Computed values

formula & space group & case & method & remark & result & lab value \\
\hline
N2ScY & Pmmn & - & optB88-vdW & doubtful: the gap is so narrow that the bands may be crossed or inverted & theoretical band gap 0.10 eV & - \\
Chevrel-phase Mo3Se4 & - & - & DFT-r2SCAN & metallic, and in good metals electrons carry most of the heat & bulk-to-shear modulus ratio 1.55; longitudinal speed of sound 3.02 km/s; transverse sound velocity 1.78 km/s; Debye-averaged speed of sound 1.97 km/s; Debye temperature 209 K; lower limit of lattice thermal conductivity 0.46 W/mK & Debye temperature = 177 K (Chevrel phase, ceramic, calorimetric, nominal Mo6.3Se8 sample, heat pulse calorimetry) \\
C24H12Cl4FeO10S8 & C2/m & - & r²SCAN+rVV10 & - & principal EFG component Vzz at the Fe site 11.9 ×10²¹ V/m²; quadrupole asymmetry parameter for iron 0.52; principal EFG component Vzz at the Cl site 35.8 ×10²¹ V/m²; quadrupole asymmetry parameter for chlorine 0.08; absolute value of eQV_zz/h at the chlorine nucleus 70.7 MHz; max. NQR freq. (Cl) 35.4 MHz & - \\
BiO6Ra2Y & C2/m & - & HSE06+BSE & - & lowest direct exciton binding energy 0.712 eV; BSE refractive index at 589 nm 2.213 & - \\
scheelite-type YVO4 & I41/a & Ir substituting for V, 12.5% Ir & DFT-r2SCAN & - & theoretical max. energy gap near EF 1.366 eV; theoretical gap between the highest occupied and lowest unoccupied levels 1.366 eV & undoped YVO4 (I41/amd): band gap = 3.7 eV (host lattice of activated phosphor) \\
BaNi2Si2 & P4/nmm & - & DFT-r2SCAN & - & average Bader volume per Ba atom 25.9 Å3; average Bader volume per Ni atom 17.1 Å3; average Bader volume per Si atom 17.9 Å3 & - \\
In3Te4 & R-3m & - & r²SCAN+rVV10 & - & plasma frequency ωp 3.21 eV; Fermi-surface rms average of vF 8.26 ×10⁵ m/s; interconnect figure of merit ρλ 40.4 ×10⁻¹⁶ Ω m²; minimum plasma energy ħω_p 1.62 eV; plasma frequency along the direction where it is highest 3.76 eV; resistivity–mean free path product along the best axis 30.1 ×10⁻¹⁶ Ω m² & - \\
In2Ga6Al & Cmmm & - & DFT-r2SCAN & - & free-carrier plasma energy without interband screening 7.45 eV; lowest bare plasma energy over all polarisations 6.61 eV; lowest plasmon excitation energy 12.88 eV; localized surface plasmon resonance quality factor −ε1/ε2 at 633 nm 1.3; solar-weighted absorptance of an optically thick sample 16 %; luminous transmittance of a 10 nm thick film 10 % & - \\
AlPtSrZn2 & Imm2 & - & DFT-r2SCAN & - & DOS at EF with SOC 0.45 per eV per atom & - \\
Al8Fe4La & I4/mmm & - & DFT-r2SCAN & - & √⟨u_c²⟩ of La at 298 K 0.072 angstrom; u_rms of La perpendicular to c at 298 K 0.065 angstrom; √⟨u_c²⟩ of Fe at 298 K 0.065 angstrom; u_rms of Fe perpendicular to c at 298 K 0.067 angstrom; √⟨u_c²⟩ of Al at 298 K 0.080 angstrom; u_rms of Al perpendicular to c at 298 K 0.076 angstrom & - \\
AuMoNi6 & P4/mmm & - & DFT-r2SCAN & - & total magnetic moment per atom 0.00 Bohr magnetons per atom & - \\
chalcopyrite BeN2Si & - & - & r²SCANh & - & theoretical band gap 4.93 eV & - \\
AgF6Ru & R-3 & +1.2% uniaxial strain parallel to [0001] & DFT-HSE06 & - & volume 17.1 Å³ per atom & - \\
PtSiTb & Pnma & - & DFT-r2SCAN & - & volume 18.7 Å³ per atom & volume = 18.48 Å³/atom (diffraction) \\
orthorhombic MgN2Si & Pna21 & - & DFT-r2SCAN & - & centroid of the Mg-projected phonon DOS 334 cm⁻¹; centroid of the Si-projected phonon DOS 530 cm⁻¹; centroid of the N-projected phonon DOS 629 cm⁻¹ & - \\
AgCuHgS4Si & I-4 & - & DFT-r2SCAN & - & electron density-of-states effective mass 0.18 m0; 300 K effective density of conduction-band states NC 2e+18 cm^-3; energy separation to the next conduction band 1.95 eV; effective mass of a hole (m*h) 1.2 m0; hole density-of-states effective mass 2.4 m0; 300 K effective density of valence-band states NV 9.5e+19 cm^-3 & - \\